Calculated properties

r²SCAN gives Mg12InSn3 in P4/mmm a unscreened plasma energy of free electrons of 6.41 eV, a least unscreened plasma energy over polarisations of 6.11 eV, a lowest plasmon of 12.17 eV, a plasmonic quality −ε1/ε2 at 633 nm of 0.49, a sunlight absorbed by an opaque piece of 26 % and a daylight through a 10 nm film of 12 %. HSE gives K7BiO2 in Cmmm a calculated band gap of 0.27 eV. r2SCAN+rVV10 predicts that Ca(SeH)I in P63mc has a field gradient Vzz (Ca) of 1.02 ×10²¹ V/m², a field gradient's asymmetry (Ca) of 0.00, a quadrupole coupling size (Ca) of 1.00 MHz, a highest NQR line (Ca) of 0.215 MHz, a field gradient Vzz (H) of 1.78 ×10²¹ V/m² and a field gradient's asymmetry (H) of 0.00. GGA-PBEsol predicts that the (11-20) surface of PtAu3 in R-3m (7.1 Å film) (remark: doubtful) has a density of states within about 0.2 eV of the Fermi level of 0.508 states/eV per atom. r²SCAN gives ZnSc6S4 in Cmcm a mean Bader charge (Zn) of -2.11 e, a mean Bader charge (Sc) of 1.46 e and a mean Bader charge (S) of -1.66 e. r2SCAN+rVV10 predicts that a small hole polaron in chalcopyrite ZnSiSb$_{2}$ (remark: no self-trapped carrier was found) has a trapping energy of 0.00 eV. r2SCAN+rVV10 gives amorphous Ta58Ga19Ti16Nb7 oxide (remark: a learned potential made the glass) a density of 6.51 g/cm³. r²SCAN predicts that awaruite (Ni$_{3}$Fe) has a bulk modulus of 212 GPa. r2SCAN+rVV10 gives C13H9CoNO5 in Imma, #74 a gap slope with pressure of 1.9 meV/GPa, a calculated gap slope with log volume of -0.05 eV, a calculated least direct gap slope with log volume of -0.04 eV, a log moment slope with log volume of -0.08 and a hydrostatic bulk modulus of 25.3 GPa. PBEsol+DMFT gives vanadium dioxide(R) a largest lasting moment of a d shell in the paramagnet of 0.656 μB, a largest instantaneous moment of a d shell of 1.574 μB and a mass enhancement of the quasiparticles of 2.053. r²SCAN predicts that Au1 Cu1 Zn4 in #12 has a unscreened plasma energy of free electrons of 8.30 eV, a least unscreened plasma energy over polarisations of 7.82 eV, a lowest plasmon of 11.62 eV, a plasmonic quality −ε1/ε2 at 633 nm of 2.0, a sunlight absorbed by an opaque piece of 18 % and a daylight through a 10 nm film of 30 %. r²SCAN predicts that Cu1 Fe6 Pd12 in #148 has a field gradient Vzz (Fe) of -1.28 ×10²¹ V/m², a field gradient's asymmetry (Fe) of 0.36, a field gradient Vzz (Cu) of 0.34 ×10²¹ V/m², a field gradient's asymmetry (Cu) of 0.00, a quadrupole coupling size (Cu) of 1.82 MHz and a highest NQR line (Cu) of 0.909 MHz. r2SCAN with HSE06's shift gives Hf–Si–Al–O glass (26.9 at.% Hf, 5 at.% Si, 1.7 at.% Al and 66.4 at.% O) (remark: a learned potential made the glass) a calculated Tauc gap of 5.647 eV and a refractive index at 633 nm of 1.994. r²SCAN gives the TiCu–Si(111) interface an interface energy of 0.21 J/m². r²SCAN predicts that CaB4S7 in Pmn21 has a mean phonon frequency (Ca) of 107 cm-1, a mean phonon frequency (B) of 601 cm-1 and a mean phonon frequency (S) of 308 cm-1. r²SCAN gives Sc6TeSe5 in C2/m a formation energy of -1.71 eV/atom. r2SCAN+rVV10 predicts that C1 Ge3 Te4 Y8 in #166 has an electrons per atom (filled shells, Y 4d) of 1.9, an electrons per atom (filled shells, Ge 4s) of 1.4, a band centre from the Fermi level (filled shells, Ge 4s) of -7.77 eV, an electrons per atom (filled shells, Ge 4p) of 3.3, a band centre from the Fermi level (filled shells, Ge 4p) of -1.30 eV and an electrons per atom (filled shells, C 2p) of 3.4. r²SCAN gives Ce1 O4 Pu1 in #166 an energy above hull of 0.0 meV/atom, a cohesive energy of 6.75 eV/atom, a density of 9.36 g/cm³ and a formation energy with spin-orbit coupling of -3.646 eV/atom. r²SCAN predicts that B1 Dy5 Si3 in #193 has a plasma frequency of 2.25 eV, a rms Fermi velocity of 2.40 ×10⁵ m/s, a resistivity times mean free path of 25.3 ×10⁻¹⁶ Ω m², a lowest plasma frequency of 1.64 eV, a highest plasma frequency of 3.13 eV and a resistivity times mean free path along best axis of 13.1 ×10⁻¹⁶ Ω m². r2SCAN+U+rVV10 predicts that I8 Mn2 Pb1 Rb1 in #147 has an electrons per atom (filled shells, Rb 4p) of 6.0, a band centre from the Fermi level (filled shells, Rb 4p) of -10.49 eV, an electrons per atom (filled shells, Pb 6s) of 1.9, a band centre from the Fermi level (filled shells, Pb 6s) of -7.18 eV, an electrons per atom (filled shells, Pb 6p) of 1.7 and an electrons per atom (filled shells, Mn 3d) of 5.3. r2SCAN + SOC gives As4 Hf2 Pd4 Ti1 in #6 (remark: The undoped crystal's own electrons and holes change the coefficient by 10 μV/K or more up to 10²⁰ per cm³ at 300 K, up to 10²¹ at 600 K and up to 10²¹ at 900 K, and the second set's often at heavier doping and lower temperature too. Those values hang on the overlap, and on giving electrons and holes the same relaxation time. r2SCAN can close a real gap. HSE06 gives these bands no gap) a undoped conductivity over relaxation time (300 K) of 11 ×10¹⁸ per Ω m s, a undoped conductivity over relaxation time (600 K) of 14 ×10¹⁸ per Ω m s and a undoped conductivity over relaxation time (900 K) of 18 ×10¹⁸ per Ω m s. r²SCAN predicts that Mg on Hf's site next to a vacancy of O in HfO2 in Pca21 (remark: the host may rearrange around Mg_Hf–v_O(+2); the host may rearrange around Mg_Hf(0)) has a binding energy (positive if they attract) (Mg_Hf(0) + v_O(+2) → Mg_Hf–v_O(+2)) of 1.48 eV. r2SCAN shifted to the HSE06 gap gives N6 Na3 Np2 V1 in #12 a refractive index at long wavelengths of 3.30, an electronic permittivity of 10.9, a birefringence at long wavelengths of 1.432, a birefringence at 589 nm of 0.987, an onset of direct absorption at 1 per μm of 1.45 eV and a calculated onset above band gap of 0.04 eV. r²SCAN predicts that Hg2 U1 in #191 has a plasma frequency of 2.71 eV, a rms Fermi velocity of 3.65 ×10⁵ m/s, a resistivity times mean free path of 28.0 ×10⁻¹⁶ Ω m², a lowest plasma frequency of 2.28 eV, a highest plasma frequency of 3.41 eV and a resistivity times mean free path along best axis of 18.5 ×10⁻¹⁶ Ω m². r²SCAN gives a (111)-oriented surface of C15 Laves phase TaV$_{2}$ (Ta termination above V) a work function of 3.93 eV. r2SCAN+rVV10 gives Fr2 Rh3 S4 in #69 a hole mass (along b) of 1.5 m_e, a hole mass (along a) of 1.8 m_e and a hole mass (along c) of 23 m_e. r²SCAN gives Al1 Pt3 Si4 Sr2 in #115 a field gradient Vzz (Sr) of 2.97 ×10²¹ V/m², a field gradient's asymmetry (Sr) of 0.46, a quadrupole coupling size (Sr) of 21.9 MHz, a highest NQR line (Sr) of 3.59 MHz, a field gradient Vzz (Al) of -1.90 ×10²¹ V/m² and a field gradient's asymmetry (Al) of 0.00. HSE predicts that Rh replacing Ti in TiO$_{2}$ glass (site-averaged) (remark: this method missed its lab check; a learned potential made the glass; only 2 of 6 sites gave a value) has a vertical level above valence band (charge -1 to -2) of 3.88 eV, a vertical level below conduction band (charge -1 to -2) of 0.37 eV, a vertical level above valence band (charge -2 to -3) of 4.15 eV and a vertical level below conduction band (charge -2 to -3) of 0.06 eV. r²SCAN predicts that Ni2 Si2 Sr1 in #63 has a shear modulus of 46.2 GPa, a Young's modulus of 114 GPa, a Poisson ratio of 0.23, a density of 4.82 g/cm³, a hydrostatic bulk modulus of 63.8 GPa and a universal anisotropy index of 2.2. HSE predicts that Au1 Ge2 In3 Yb3 in #189 has a calculated band gap of 0.00 eV. Experimentally, it has a band gap of 0 eV (metallic, no gap). GGA-PBEsol gives CdPtAgAu5 in Immm a density of states within about 0.4 eV of the Fermi level of 0.325 states/eV per atom, a shear modulus (Hill average) of 32.93 GPa, a Young's modulus (Hill average) of 92.68 GPa, a highest zone-centre vibration of the computed cell of 172.3 cm⁻¹, an energy of mixing from Pt2AgAu5 and Cd2AgAu5 in the I4/mmm structure of -4.615 meV/atom and a Poisson's ratio (Hill average) of 0.407. r²SCAN predicts that Li2HgSiS2Se2 in C2 (remark: without LO-TO splitting) has a highest zone-center phonon frequency of 517 cm-1.